At the rev-vdW-DF2 level, Cd3S2Se in C2/c shows a volume of 21.8 Å3/atom.

According to r2SCAN, Sr2RhH5 in I4mm has a volume of 13.8 Å3/atom.

At the r2SCAN level, TiWN2 in P4/mmm shows a volume of 9.8 Å3/atom.

According to HISS, Ag2K in Imma has a volume of 28.3 Å3/atom.

According to HSE06, Ca4GeO8Si in Cmmm has a volume of 11.1 Å3/atom.

According to GFN1-xTB (tight binding), 2H-tungsten diselenide (uniaxially strained by -0.5% along [11-20]) has a volume of 18.8 Å3/atom. Experiment gives unstrained WSe2 (P63/mmc) a volume of 20.15 Å³/atom (diffraction).

At the r2SCAN level, Fr(O2)4 in Immm shows a volume of 16.7 Å3/atom.

At the r2SCAN level, AgHg2InSe3Te in Cm shows a volume of 30.2 Å3/atom.

At the PBEsol level, Ag2HfP2 in P-3m1 shows a volume of 17.6 Å3/atom.

At the PET-OMat-S+D3(BJ) (machine-learned potential) level, silicon ditelluride in Ibam shows a volume of 32.5 Å3/atom.

At the PBEsol level, F2La2OSe in R-3m (at 4 gigapascals) shows a volume of 17.3 Å3/atom.

At the r2SCAN level, cubic barium zirconate shows a volume of 14.9 Å3/atom. Experiment gives it a volume of 14.73 Å³/atom (diffraction).

At the PBEsol level, BaNiSbSn in Cmcm shows a volume of 25.3 Å3/atom.

At the r²SCAN+rVV10 level, As2Pb3Te6 in R-3m shows a volume of 31.1 Å3/atom.

At the r2SCAN level, ZrAgInSn in Pmmm shows a volume of 21.0 Å3/atom.

According to r²SCAN+rVV10, C14Cs2Te3 in P-1 has a volume of 20.5 Å3/atom.

At the AM05 level, Cu2Se3Si in Cc shows a volume of 21.1 Å3/atom.

According to r2SCAN, Fe3Zn in Cmmm has a volume of 12.2 Å3/atom.

At the PBEsol level, ordered Mg0.25Zn0.75Te in P-43m ((110)-plane biaxial strain: -3%) shows a volume of 28.2 Å3/atom.

According to HSE06, Ga3Ni2Pt in P4/mmm has a volume of 12.9 Å3/atom.

At the OFR2 level, Be2HgS4Zn in R3m shows a volume of 18.1 Å3/atom.

According to r²SCAN+rVV10, ordered FrI0.4Cl0.6 in C2/m has a volume of 50.6 Å3/atom.

At the EAM (force field) level, L12 FeNi3 in Pm-3m ((111)-plane biaxial strain: +4.5%) shows a volume of 11.1 Å3/atom. In experiments on unstrained FeNi3 (Pm-3m), the volume is 11.14 Å³/atom (diffraction).

At the vdW-DF-C09 level, GaLuO3 in Pm-3m shows a volume of 10.9 Å3/atom.

According to SevenNet-l3i5 (machine-learned potential), AlGaIn6O8Pt in F-43m has a volume of 15.3 Å3/atom.

At the GFN1-xTB (tight binding) level, Bi6S2Te7 in C2/m ((100)-plane biaxial strain: -4.5%) shows a volume of 28.5 Å3/atom.

According to r2SCAN, O9Sr3Ta2Ti in P-3m1 has a volume of 12.8 Å3/atom.

According to r2SCAN, Cd2HgSe4Zn in I-42m has a volume of 27.3 Å3/atom.

At the r2SCAN level, S4TbTm in Cm shows a volume of 22.5 Å3/atom.

At the PET-OMAD-S (machine-learned potential) level, Cu2Ga3Sn in Cmmm shows a volume of 16.5 Å3/atom.

According to r2SCAN, Ag4CaMgO4 in P-1 has a volume of 15.4 Å3/atom.

According to vdW-DF2, Mg3Hf2TiIr3Ga3 in Imm2 (+1.2% biaxial strain in the (001) plane) has a volume of 17.2 Å3/atom.